Formula  Space group  System  observed  Theory  Remark  Result
Zn3P2S8  P-4n2  Fe dopant on a Zn site, Wyck. 4h, x/a = 0, y/b = 0.5, z/c = 0.02  -  r2SCAN with HSE06 band edges  further charges may be stable  FWHM at 300 K of the luminescence from hole capture by a centre of charge -1 0.29 eV
AgCo2Sc  P4/mmm  -  -  DFT (LDA)  -  calculated electronic band gap 0.00 eV
Al3Ru2Ti  Pm  -  -  PET-MAD-S 1.6 (machine-learned potential)  -  average volume per atom 14.7 A^3/atom
Ti8GaC4  I4/m  -  -  DFT (r2SCAN)  -  elongation of the Wulff polyhedron 1.18; equilibrium morphology flatness 1; Wulff area fraction of the main facet family 27 %; mean surface energy of the equilibrium morphology 2.31 J/m2; ΔE_f (5 nm particle) -0.515 eV per atom; ECS sphericity 0.95
BaSeF  C2/m  -  -  r2SCAN+rVV10 shifted to the HSE06 gap  -  long-wavelength limit of the optical refractive index n_∞ 2.02; electronic part of the relative permittivity (ε_el) 4.07; optical constant n at 589 nm 2.08; optical anisotropy Δn in the long-wavelength limit 0.232; optical anisotropy Δn (589 nm) 0.260; Abbe number (ν_d) 20
PtNb2S4Se2  C2/m  -  -  r2SCAN+D3(BJ)  -  D(E) averaged from about 0.2 eV below to about 0.2 eV above E_F 0.169 states/eV per atom
Bi2O2Se  I4/mmm  -  hole mass 2.41 m_e (single crystal, longitudinal, ARPES)  LAK  -  harmonic average of the effective mass of holes over crystal directions 0.566 m_e
CuNiCaP2  P4/nmm  -  -  DFT (r2SCAN)  -  Allen-Dynes logarithmic average frequency ω_ln calculated with the r2SCAN functional 18.6 meV; electron–phonon coupling constant times mean square phonon energy in r2SCAN 158 meV²
SrTeO3(1 0 -1) slab  P21/c  outermost layer O, subsurface O and O, from the bulk band edges  -  hybrid DFT (HSE06)  -  surface ionization energy 7.05 eV
Ga2CuZr  P4/mmm  -  -  DFT (r2SCAN)  -  volume-normalized absorption cross section of a small nanosphere in water (400–700 nm) 12 μm²/μm³; volume-normalized absorption cross section of a small nanosphere in water (700–1350 nm) 6.8 μm²/μm³
Ga2In2BN5  R3m  -  -  DFT (r2SCAN)  -  calculated electronic band gap 0.46 eV
OsLi2O4  P-1  -  -  DFT (r2SCAN)  -  electron effective mass along an axis tilted 11 degrees from [1−1−1] 4.9 m_e; electron effective mass along an axis tilted 21 degrees from [101] 9.8 m_e; electron effective mass at 18° from the b axis 11 m_e
TaCoPd  C2/m  -  -  DFT (r2SCAN)  -  average volume per atom 14.5 A^3/atom
BiHo3K4Te8  R-3m  neutral K vacancy, under K-rich growth conditions, 3a site at x = 0, y = 0, z = 0  -  r2SCAN+rVV10  -  energy of formation with atoms fixed at their unrelaxed positions 3.14 eV
PdZnLa2O6  P21/c  H interstitial  -  r2SCAN with HSE06 band edges  -  number of unpaired electrons in the +1 charge state 0.00; number of unpaired electrons in the 0 charge state 1; number of unpaired electrons in the -1 charge state 0.00
PaHTe2  R3m  -  -  r2SCAN+rVV10 shifted to the HSE06 gap  -  calculated absorption onset energy minus bandgap 0.35 eV; threshold energy for direct absorption of 10 per micrometer 2.06 eV; absorption coefficient at 589 nm from direct transitions 17 per μm; ideal solar conversion efficiency of a 0.5 micron thick PV cell without phonon-assisted absorption 19.9 %
TiHf2S4Se2  -  neutral Se antisite on the S site (next to 2 Hf and 1 Ti) in a sheet, 27-site supercell, all Δμ = 0 relative to the elemental phases  -  DFT (PBEsol)  -  E_form 0.43 eV
GdSbI6  C2  -  -  r2SCAN+rVV10  -  magnitude of C_Q(Sb) 16.7 MHz; highest pure quadrupole resonance frequency of antimony 4.89 MHz
AlGaSc4N2  P-6m2  -  -  DFT (r2SCAN)  -  Sc 3d electron count per atom (filled states) 1.6; occupied Sc 3d band center relative to the Fermi level -2.40 eV; Ga 4s electron count per atom (filled states) 1.3; occupied Ga 4s band center relative to the Fermi level -5.67 eV; Ga 4p electron count per atom (filled states) 2.3; occupied Ga 4p band center relative to the Fermi level -1.91 eV
Cu3Ba2O4Cl2  I4/mmm  -  -  vdW-DF3-opt2  -  magnetic moment 0.07 μ_B/atom
Al5Ga3Ba2  Ibam  -  -  DFT (r2SCAN)  -  EFG V_zz (Ba) 3.68 ×10²¹ V/m²; η_Q(Ba) 0.09; magnitude of C_Q(Ba) 21.0 MHz; highest pure quadrupole resonance frequency of barium 10.5 MHz
Sn(NH3)2F4  P21/c  -  -  r2SCAN+rVV10  -  N–H nearest-neighbor distance 1.02 Å; H–F nearest-neighbor distance 1.84 Å; Sn–F nearest-neighbor distance 1.97 Å
Y2Mo3O12  Pba2  interstitial Y  -  r2SCAN with HSE06 band edges  further charges may be stable  zero-phonon line energy E_ZPL for capture of a hole by the defect with charge +2 2.34 eV; reorganization energy for hole capture by the q = +2 defect 1.25 eV; ⟨ħω⟩ (h⁺ capture, initial q = +2) 74 meV; classical hole capture barrier (q = +2) 0.24 eV; peak emission energy E_em for hole capture at charge +2 (if radiative) 1.09 eV; FWHM at 300 K of the luminescence from hole capture by a centre of charge +2 0.76 eV
Ga2Zn15Ca2  R-3m  single zirconium impurity atom  -  DFT (r2SCAN)  it replaces Ca; with a chemical potential of -1.33 eV for the replaced atom  solution energy referenced to the solute's elemental chemical potential -1.01 eV
Cs2K2TeO5  P42/mnm  -  -  DFT (r2SCAN)  -  phonon cutoff frequency 713 cm⁻¹; frequency of the uppermost LO branch as q → 0 712 cm⁻¹; average phonon frequency 252 cm⁻¹; Debye temperature θ_D from the average phonon frequency 484 K; largest gap in the phonon spectrum 117 cm⁻¹; vibrational zero-point energy 46.9 meV per atom
Pd2CeAs2  I4/mmm  -  saturation moment per atom 0.4 μB (tetragonal ThCr2Si2-type, single crystal, in a saturating field, 2 K, isothermal magnetisation)  DFT (r2SCAN)  -  magnetic moment 0.18 μ_B/atom
TaInSr2O6  I4/m  p-type carriers  -  r2SCAN+SOC  -  max. power factor/τ (T = 300 K) 32 ×10¹⁰ W/(m K² s); max. power factor/τ (T = 600 K) 40 ×10¹⁰ W/(m K² s); max. power factor/τ (T = 900 K) 44 ×10¹⁰ W/(m K² s)
BaZn2As2O8  P21/c  -  -  DFT (r2SCAN)  -  average volume of barium atoms by Bader partitioning 25.8 Å^3; average volume of zinc atoms by Bader partitioning 11.2 Å^3; average volume of arsenic atoms by Bader partitioning 8.0 Å^3; average volume of oxygen atoms by Bader partitioning 17.4 Å^3
SnB2O3F2  P31m  p-type carriers  -  HSE06+SOC  -  thermopower at 900 K for a doping level of 1e+18 cm⁻³ 803 μV K⁻¹; thermopower at 900 K for a doping level of 1e+19 cm⁻³ 604 μV K⁻¹; thermopower at 900 K for a doping level of 1e+20 cm⁻³ 407 μV K⁻¹; thermopower at 900 K for a doping level of 1e+21 cm⁻³ 217 μV K⁻¹
VBiAgO5  P-1  -  -  DFT (r2SCAN)  -  elastic stiffness constant C11 79.9 GPa; elastic stiffness constant C12 46.2 GPa; elastic stiffness constant C13 44.9 GPa; elastic stiffness constant C22 120 GPa; elastic stiffness constant C23 32.3 GPa; elastic stiffness constant C33 94.2 GPa
Nb2ThSrO8  I-4  -  -  DFT (r2SCAN)  -  calculated direct band gap 4.58 eV; calculated electronic band gap E_g with SOC included 4.51 eV
In4Te3  Pnnm  holes  -  HSE06+SOC  -  thermopower at 900 K for a doping level of 1e+19 cm⁻³ 278 μV K⁻¹; thermopower at 900 K for a doping level of 1e+20 cm⁻³ 158 μV K⁻¹; thermopower at 900 K for a doping level of 1e+21 cm⁻³ 66 μV K⁻¹